PBEsol gives Pt$_2$Al$_3$ in P$\bar{3}$m1 an electronic DOS in a window of about ±0.2 eV centered on the Fermi energy of 0.173 states/eV per atom, a G$_{Hill}$ of 82.13 GPa, a Hill-averaged Young's modulus of 211.7 GPa, an elastic modulus C$_{11}$ of 265.5 GPa, an elastic modulus C$_{12}$ of 116.2 GPa and an elastic modulus C$_{13}$ of 107.0 GPa.
rev-vdW-DF2 gives a sheet of 2H-tungsten(IV) telluride (2 layers) a calculated smallest direct gap of 1.041 eV.
PBEsol predicts that rutile GeO2 in P42/mnm has an elastic modulus C$_{13}$ of 166.9 GPa, an elastic modulus C$_{33}$ of 533.6 GPa, an elastic modulus C$_{44}$ of 142.3 GPa, a Poisson's ratio (Voigt–Reuss–Hill average) of 0.258, a speed of sound (longitudinal, polycrystalline) of 8.153 km/s and a polycrystalline shear wave velocity of 4.659 km/s. Experiment gives it a C13 of 187.4 GPa (rutile structure, 298 K), a C33 of 599.4 GPa (single crystal, ultrasonics), a C44 of 161.5 GPa (single crystal, ultrasonics), a Poisson's ratio of 0.26 (tetragonal, isotropic average), a longitudinal speed of sound of 8.56 km/s (rutile, 293 K, Hill average of single-crystal elastic constants, ultrasonic pulse) and a transverse speed of sound of 4.85 km/s (rutile, polycrystal).
r2SCAN gives NaMn2SbS in P4mm a vertical energy spacing from the valence band edge to the next band below of 0.00 eV, a closest approach in energy of the next band to the lowest conduction band in the vicinity of the CBM of 0.00 eV and a smallest separation ΔE$_{min}$ to the next band for near-edge hole states of 0.00 eV.
PBE predicts that La$_3$Zn$_{11}$ in Immm has a shear modulus μ of 29.2 GPa and an elastic modulus (E) of 76 GPa.
r2SCAN predicts that Rb$_2$CaHf$_3$O$_8$ in R$\bar{3}$m has a static ε$_r$ of 15.4.
r2SCAN gives RbLaS2 in R-3m (+1.2% biaxial strain in the (10-10) plane) a static ε$_r$ of 12.2.
r2SCAN+rVV10, averaged at 300 K gives MnTe in P63/mmc an average hole effective mass of 0.43 m₀. In the lab, MnTe (hexagonal, P63/mmc) shows a hole mass of 0.3 m_e (single crystal, 6e+18 carriers per cm³, 100 K, p-type, from thermopower and resistivity).